Simulation summary

We ran r2SCAN+U on CrSO4·3H2O (Cc) and found that its Néel temperature is 4.4 K, its magnetic transition temperature from mean-field theory (MFT) is 7.3 K, its paramagnetic Curie–Weiss temperature is -6.7 K, its magnon band width is 1.0 meV, its maximum spin-wave velocity is 0.80 km/s and its minimum spin-wave velocity is 0.24 km/s.
We ran r2SCAN+U on MnCaO3 (R-3) and found that its Néel temperature is 54 K, its magnetic transition temperature from mean-field theory (MFT) is 101 K, its paramagnetic Curie–Weiss temperature is -75 K, its magnon band width is 18 meV, its maximum spin-wave velocity is 5.9 km/s and its minimum spin-wave velocity is 1.5 km/s. When MnCaO3 (perovskite, Pnma) is measured, the Néel temperature is 120 K (approximate value).
We ran r2SCAN+U on scheelite-type CrYO4 and found that its Néel temperature is 6.3 K, its magnetic transition temperature from mean-field theory (MFT) is 8.8 K, its paramagnetic Curie–Weiss temperature is 6.3 K, its magnon band width is 9.6 meV and its maximum spin-wave velocity is 0.70 km/s. In experiments on it, the Néel temperature is 18.5 K.
We ran r2SCAN+U+rVV10 on In3MnTl3Br8 (R-3m) and found that its Néel temperature is 0.33 K, its magnetic transition temperature from mean-field theory (MFT) is 0.97 K and its paramagnetic Curie–Weiss temperature is -2.9 K.
We ran r2SCAN+U+rVV10 on N2H8VF5 (Pnma) and found that its Néel temperature is 0.60 K, its magnetic transition temperature from mean-field theory (MFT) is 3.8 K, its paramagnetic Curie–Weiss temperature is -3.5 K, its magnon band width is 0.99 meV, its maximum spin-wave velocity is 0.54 km/s and its minimum spin-wave velocity is 0.07 km/s.
We ran r2SCAN on Co2ZrSi (Cmcm) and found that its Néel temperature is 537 K, its magnetic transition temperature from mean-field theory (MFT) is 742 K, its paramagnetic Curie–Weiss temperature is -343 K, its magnon band width is 484 meV, its maximum spin-wave velocity is 99 km/s and its minimum spin-wave velocity is 72 km/s.
When MnSr2As2 (Cmc21) is calculated with r2SCAN, the Néel temperature is 66 K, the magnetic transition temperature from mean-field theory (MFT) is 223 K, the paramagnetic Curie–Weiss temperature is -279 K, the magnon band width is 24 meV and the maximum spin-wave velocity is 13 km/s.
When FeAgLaCaO6 (P1) is calculated with r2SCAN+U, the Néel temperature is 41 K, the magnetic transition temperature from mean-field theory (MFT) is 80 K and the paramagnetic Curie–Weiss temperature is -111 K.